compound, source, conventional cell volume
"C10H8Br2CdN2 (Pban, 46 atoms per cell, 120 K, diffraction)", experimental, "573 Å³, or 12.46 Å³ per atom"
"Cs3V2Cl9 (Cs3Cr2Cl9 type, P63/mmc, Z = 2, neutron powder diffraction)", experimental, "814.8 Å³, or 29.10 Å³ per atom"
"K2S5O16 (Pbcn, 92 atoms per cell, diffraction)", experimental, "1453 Å³, or 15.80 Å³ per atom"
"CsOs2O6 (beta-pyrochlore, cubic, Fd-3m, Z = 8, 300 K, powder XRD)", experimental, "1045 Å³, or 14.51 Å³ per atom"
"La2C3 (I-43d, 40 atoms per cell, powder, prepared from LaC1.52 feed, XRD Rietveld refinement)", experimental, "682.2 Å³, or 17.05 Å³ per atom"